First-principles data

Q: What does DFT-LDA give for ordered CaS₀.₈Se₀.₂ (#12)?
A: The lowest q = 0 optical phonon frequency ν_opt (minus sign if imaginary) is 107.7 cm⁻¹.

Q: What does r2SCAN meta-GGA give for intermetallic Sr₈CoIrAu₂ (#139) (remark: doubtful: the cell isn't fully relaxed)?
A: The electronic DOS in a window of about ±0.4 eV centered on the Fermi energy is 0.712 states/eV per atom, the spin polarization near EF is -27.46 %, the highest Γ-point phonon frequency of the simulation cell is 150.8 cm⁻¹, the max. atomic spin moment ms is 1.764 μ_B and the mixing enthalpy with respect to P4/mmm Sr₄IrAu and P4/mmm Sr₄CoAu is 24.24 meV per atom.

Task: estimate the r2SCAN meta-GGA result for intermetallic LaScAgIn (#216).
Answer: Bader partial charge averaged over La sites 1.30 e, Bader partial charge averaged over Sc sites 1.42 e, Bader partial charge averaged over Ag sites -1.17 e and Bader partial charge averaged over In sites -1.56 e

Task: estimate the r²SCAN+rVV10 result for the lanthanum uranium selenide La₂U₂Se₉ (#51).
Answer: average interband contribution to Im(ε) in the 800–2500 nm range 11

Q: What does r2SCAN meta-GGA give for the HfGa₃/AlSb (110) interface?
A: The interfacial energy γ is 1.08 J/m^2.

Q: What does HSE06 hybrid DFT give for yttrium metaborate (#9) (without spin polarization)?
A: The cell volume per atom is 8.3 Å³ per atom.

Task: estimate the r2SCAN meta-GGA result for CHfSeZr (#186).
Answer: Vzz at the Hf nucleus 5.60 ×10²¹ V/m², asymmetry parameter of the electric field gradient at Hf 0.00, modulus of the hafnium nuclear quadrupole coupling e²Qq/h 456 MHz, highest zero-field quadrupole resonance frequency of the Hf nuclei 97.8 MHz, Vzz at the Zr nucleus 1.69 ×10²¹ V/m² and asymmetry parameter of the electric field gradient at Zr 0.00

Task: estimate the r²SCAN+U result for the indium aluminum vanadium oxide In₂AlVO₆ (#146) (300 K).
Answer: a-axis phonon thermal conductivity κph 8.4 W/m·K, LTC along the b-axis 8.4 W/m·K and lattice part of the thermal conductivity along c 9.1 W/m·K

Task: estimate the PBE0 result for the rubidium magnesium antimonide RbMg₄Sb₃ (#123) (uniaxially strained by -0.5% along [001]).
Answer: cell volume per atom 31.2 Å³ per atom

Q: What does r2SCAN meta-GGA give for Be₂N₃Sb (#36)?
A: The cell volume per atom is 9.7 Å³ per atom.

Task: estimate the r²SCAN+rVV10 result for amorphous C-N-Si-O (13 at.% N, 11 at.% Si and 7 at.% O, balance C, 3.003 g/cc) (remark: a learned potential made the glass; the glass is under strong stress; the alloy has partly unmixed).
Answer: phonon heat capacity Cv(100 K) in the harmonic approximation 0.123 J/g·K, phonon heat capacity Cv(150 K) in the harmonic approximation 0.262 J/g·K, phonon heat capacity Cv(200 K) in the harmonic approximation 0.414 J/g·K, phonon heat capacity Cv(250 K) in the harmonic approximation 0.563 J/g·K, phonon heat capacity Cv(300 K) in the harmonic approximation 0.703 J/g·K and phonon heat capacity Cv(400 K) in the harmonic approximation 0.941 J/g·K

When AgCNS (C2/c) is measured, the volume is 18.00 Å³/atom (293 K, diffraction).
Task: estimate the r2SCAN meta-GGA result for AgCNS (#15).
Answer: cell volume per atom 17.8 Å³ per atom

Task: estimate the r2SCAN meta-GGA result for intermetallic Ba₃MgGa₄ (#59).
Answer: free-carrier plasma energy without interband screening 1.58 eV, minimum unscreened plasma energy over polarizations 0.87 eV, position of the lowest plasmon resonance 10.32 eV, total solar absorptance of an opaque surface 47 %, luminous transmittance of a 10 nm thick film 24 % and width of the hyperbolic frequency range 0.00 eV

Task: estimate the r²SCAN+U result for B₂CoMnO₅ (#2).
Answer: Vzz at the Co nucleus 8.86 ×10²¹ V/m², asymmetry parameter of the electric field gradient at Co 0.78, modulus of the cobalt nuclear quadrupole coupling e²Qq/h 90.0 MHz, highest zero-field quadrupole resonance frequency of the Co nuclei 18.0 MHz, Vzz at the Mn nucleus 2.35 ×10²¹ V/m² and asymmetry parameter of the electric field gradient at Mn 0.29

Q: What does r²SCAN shifted to the HSE06 gap+SOC give for the rubidium lead gallium fluoride RbPbGaF₆ (#149)?
A: The photon energy at which the direct absorption coefficient reaches 1 μm⁻¹ is 5.74 eV, the computed absorption onset relative to the band gap is 0.28 eV, the photon energy at which the direct absorption coefficient reaches 10 μm⁻¹ is 5.74 eV, the direct absorption coefficient at 589 nm is 0.00 per μm and the η_max of an ideal 0.5 μm thick solar cell (direct transitions only) is 0.0 %.

Q: What does r²SCAN+rVV10 give for the titanium gold phosphide TiAuP (#156)?
A: The net spin moment is 0.00 Bohr magnetons per atom.

Q: What does r²SCAN+rVV10 give for the 121Sb Mössbauer spectrum of MgZrSb2 (P-3m1)?
A: The isomeric shift of Sb referred to InSb is 0.99 mm/s, the antimony nuclear quadrupole coupling e²Qq is 1.17 mm/s, the Vzz at the Sb nucleus is -2.68 ×10²¹ V/m² and the asymmetry parameter of the electric field gradient at Sb is 0.00.

Q: What does r2SCAN meta-GGA give for B₃CsEuH₁₂ (#18)?
A: The n(B 2p) per atom summed over filled states is 2.8, the centre of gravity of the occupied B 2p states with respect to the top of the valence band is -5.31 eV, the n(H 1s) per atom summed over filled states is 1.0 and the centre of gravity of the occupied H 1s states with respect to the top of the valence band is -6.48 eV.

Task: estimate the r2SCAN meta-GGA result for a self-trapped hole in X2-Y2SiO5 (C2/c).
Answer: trapping energy 0.97 eV, level energy relative to the VBM (E − E_VBM) 2.51 eV, structural distortion energy ΔE_dist 1.54 eV and hopping barrier 0.11 eV

Task: estimate the r²SCAN+rVV10 result for C10H8CdN2O4S (P-421m).
Answer: E above hull 237 meV per atom, cohesive energy per atom 5.01 eV atom⁻¹ and density 2.18 g/cc

Q: What does r2SCAN meta-GGA give for Cu13Al3 (P4/mmm)?
A: The bulk modulus B0 is 154 GPa.

Task: estimate the r²SCAN+rVV10 shifted to the HSE06 gap result for the francium lithium hydride Fr₂LiH₃ (#63).
Answer: refractive index for 589 nm light polarised parallel to the a-axis 1.87, refractive index n along [010] at λ = 589 nm 1.86 and refractive index along the c axis at 589 nm 1.87

Q: What does r2SCAN meta-GGA give for intermetallic Ca₂InGa₆ (#164)?
A: The Bader partial charge averaged over Ca sites is 1.36 e, the Bader partial charge averaged over In sites is -0.16 e and the Bader partial charge averaged over Ga sites is -0.43 e.

Q: What does AM05 give for intermetallic Au₅Cu(110) surface (#123) (4.0 Å thick)?
A: The E_surf is 1.49 J/m^2.